First-principles data

1. LiCo2Ge in Fm-3m: PBEsol cell volume per atom 10.5 Å3/atom [lab value: volume = 11.41 Å³/atom (diffraction)]
2. 2H-SnS2 in P-3m1, -2% biaxial strain in the (0001) plane: optB86b-vdW orientationally averaged effective hole mass (harmonic average) 0.553 mₑ, elastic strain energy 8.877 meV/atom, mean biaxial stress (tension positive) -3.113 GPa
3. GeSn7 in P-43m: PW91 E_form 0.02 eV/atom
4. MoTiN2 in R3m, cell parameters taken from HfTiN2: PBE density of states within about 0.2 eV of the Fermi energy 0.664 states/eV per atom, mean magnitude of the group velocity on the Fermi surface 2.853 10⁵ m/s